wurtzite GaN (P63mc) (-0.75% biaxial strain in the (0001) plane) was studied in PBEsol, where its C33 equals 399.4 GPa, its C44 equals 89.86 GPa, its E_strained − E_unstrained equals 2.202 meV/atom, its Voigt-Reuss-Hill Poisson ratio ν_VRH equals 0.272, its v_L (polycrystal) equals 7.446 km/s and its polycrystalline shear wave velocity equals 4.168 km/s. Experimentally, GaN (P63mc) has a Poisson's ratio of 0.23 (biaxial strain, survey of literature data, x-ray lattice strain). Experimentally, unstrained GaN (P63mc) has a C33 of 398 GPa (single crystal, 300 K), a longitudinal speed of sound of 7.8 km/s (from the single-crystal elastic constants) and a transverse speed of sound of 4.444 km/s (single crystal, average of measured single-crystal elastic constants). Experimentally, unstrained GaN (wurtzite, P63mc) has a C44 of 105 GPa (single crystal, bulk). Ru₄NbTa₃Sb₄ (P4̄3m, No. 215) was studied in PBEsol (remark: doubtful), where its direction-averaged optical dielectric constant equals 20.20 and its n_avg (long-wavelength limit, mean over directions) equals 4.494. Cd₂SeTe (P3m1, No. 156) was studied in WC, where its V/N equals 31.3 Å³ per atom. Within r²SCAN+U, VO2 (P63/m) is found to have a density ρ of 2.27 g cm⁻³. In experiments on VO2 (P21/c), the density is 4.65 g/cm³. CdCs₂O₂ (I4/mmm, No. 139) was studied in HSE06, where its computed min. direct gap equals 3.12 eV, its density ρ equals 4.71 g cm⁻³ and its decomposition energy (negative if stable) equals 17 meV/atom. Within r2SCAN, Re₃Nb₃Si₂B (P6̄, No. 174) is found to have an E_form of -0.55 eV/atom. Within r2SCAN, the (10-10) surface of wurtzite InSb (P63mc) (11.9 Å film) is found to have a computed minimum direct band gap of 0.830 eV. In the lab, bulk InSb (sphalerite, F-43m) shows a band gap of 0.17 eV (300 K, direct). Within PET-OMat-S (machine-learned potential), Ti₂ZrHfN₄ (P4/mmm, No. 123) is found to have a lowest optical-branch frequency at the BZ center (negative for an imaginary mode) of 111.9 cm^-1. Within LDA, Mo₂Ta (P3̄m1, No. 164) (with the lattice vectors of WMo₂) is found to have a N(E) within ~0.2 eV of E_F of 0.496 states/eV per atom and a mean Fermi speed of 7.828 10⁵ m/s. Within MS2, ZnMgSe₂ (P3m1, No. 156) ((0001) biaxial strain, ε = +2%) is found to have an effective mass of electrons of 0.15 m_e. 2H-NbLiSe₂ was studied in r²SCAN+rVV10, where its computed E_gap equals 0.81 eV. Se₄O₁₂ (I4̄, No. 82) was studied in r²SCAN+D4, where its computed min. direct gap equals 3.41 eV. NbZnCsTe₄ (I4̄, No. 82) was studied in r2SCAN (remark: without LO-TO splitting), where its top zone-centre optical mode equals 269 cm^-1. Within r²SCAN, a crystal of SnO grown at anion share 1 and a temperature of 400 °C, with thallium doping of 10^17 per cm³ is found to have a log10 of the hole concentration in cm⁻³ of 19.35, an acceptor ionisation energy of 0.0606 eV, a log10 of the solid solubility limit in atoms/cm³ of 19.65 and a solute supersaturation Δμ of -0.416 eV. Within MACE-MPA-0 (machine-learned potential), TiSiC₂ (R3m, No. 160) is found to have an E_form of -0.07 eV/atom. Within PBE+U+D3(BJ), Cu2InAlO4 (P-3m1) is found to have a lowest optical-branch frequency at the BZ center (negative for an imaginary mode) of 39.24 cm^-1. A (101̄0)-oriented surface of ZnAg₄MgLi₂ (R3̄m, No. 166) (5.3 Å slab) was studied in PBE, where its average nearest-neighbour interatomic distance equals 2.714 Å, its distance between the top and bottom atomic planes of the slab equals 3.917 Å and its shortest interatomic distance d_min equals 2.669 Å. Within GW (G0W0 from PBE), antifluorite Na₂Se is found to have a computed E_gap of 3.66 eV. PbMg₄Si (P4/mmm, No. 123) was studied in PBEsol, where its G_Hill equals 31.25 GPa, its Young's modulus (Voigt–Reuss–Hill average) equals 76.84 GPa, its highest phonon frequency at q = 0 for the cell used in the calculation equals 309.6 cm^-1, its formation energy referenced to the Fm3̄m phases of Mg₂Pb and Mg₂Si equals 23.14 meV/atom, its Voigt-Reuss-Hill Poisson ratio ν_VRH equals 0.229 and its v_L (polycrystal) equals 4.782 km/s. Ir₂Sr (Fd3̄m, No. 227) was studied in r2SCAN, where its unit-cell parameter a equals 7.697 Å, its density ρ equals 13.75 g cm⁻³ and its average nearest-neighbour interatomic distance equals 2.878 Å. When it is measured, a = 7.7 Å (C15). Within PBEsol, marcasite-type OsSb₂ (remark: without LO-TO splitting) is found to have a top zone-centre optical mode of 234 cm^-1. WHg₂O₄ (C2/c, No. 15) was studied in r²SCAN+D4, where its E_form equals -1.51 eV/atom. Experimentally, WHg2O4 (phase not stated) has a formation enthalpy of -958 kJ/mol (298 K). Within PBE, Ir4Cu2B3 (Amm2) is found to have a density ρ of 14.90 g cm⁻³, a decomposition energy (negative if stable) of -12 meV/atom, a cohesive energy of 6.31 eV/atom and a density of states at the Fermi energy of 0.31 per eV per atom. Within PBE, Ru₅BaP₃ (Cmcm, No. 63) is found to have a density ρ of 8.25 g cm⁻³, a decomposition energy (negative if stable) of 202 meV/atom, a cohesive energy of 5.59 eV/atom and a density of states at the Fermi energy of 0.78 per eV per atom. Ga₂MnNaAs (P4/nmm, No. 129) was studied in PBE, where its V/N equals 19.8 Å³ per atom. Within GW (G0W0 from PBE), Ti₂SrBaO₆ (Amm2, No. 38) is found to have a computed E_gap of 3.40 eV. As measured, Ba0.5Sr0.5TiO3 (alloy, Pm-3m) has an optical gap of 3.05 eV (film, spin-coated at 5500 rpm on Si(100), annealed 850 C, reflectance Tauc plot). Within HSE06, ScSr₂KSe₄ (Cmmm, No. 65) is found to have a computed min. direct gap of 2.61 eV. HgCa₃Ge (P4/nmm, No. 129) was studied in r2SCAN, where its net magnetic moment μ equals 0.06 μB/atom. LuInS2 (R-3m) was studied in optB86b-vdW, where its density ρ equals 6.07 g cm⁻³ and its decomposition energy (negative if stable) equals 4 meV/atom. Within PBE, Cs₃AsO₄ (Pmmn, No. 59) is found to have a net magnetic moment μ of 0.00 μB/atom. Within r2SCAN, Re₆SiB₂ (Pbcn, No. 60) is found to have a density ρ of 17.65 g cm⁻³, a decomposition energy (negative if stable) of 138 meV/atom, a cohesive energy of 7.05 eV/atom and a density of states at the Fermi energy of 0.42 per eV per atom. AgBaBr₃ (Cmcm, No. 63) was studied in r²SCAN, of the electrons alone, at long wavelengths, where its optical anisotropy Δn equals 0.067 and its index of refraction equals 1.994.